Crystal & Symmetry & Case & lab value & Method & Result \\
\hline
ScNi & Pm$\bar{3}$m, no. 221 & - & a = 3.171 Å (diffraction) & BEEF-vdW & length of lattice vector a 3.176 Å \\
ZnGaSnSb$_{3}$ & Imm2, no. 44 & - & - & DFT-r2SCAN & length of lattice vector a 4.432 Å; lattice parameter b 4.454 Å; unit-cell parameter c 18.69 Å \\
Ag2HgSnSTe3 & Cm & -0.8% biaxial strain in the (010) plane & - & DFT-r2SCAN & length of lattice vector a 8.750 Å; lattice parameter b 9.068 Å; unit-cell parameter c 7.616 Å; density ρ 6.345 g/cm3; average nearest-neighbour interatomic distance 2.622 Å; d$_{min}$(S–first shell) 2.441 Å \\
RuCu$_{8}$ & I4/mmm, no. 139 & at p = 9 GPa & - & DFT-r2SCAN & length of lattice vector a 7.538 Å; unit-cell parameter c 3.559 Å; density ρ 10.01 g/cm3; average nearest-neighbour interatomic distance 2.477 Å; d$_{min}$(Ru–first shell) 2.533 Å; maximum distance from Ru to its first-shell neighbors 2.538 Å \\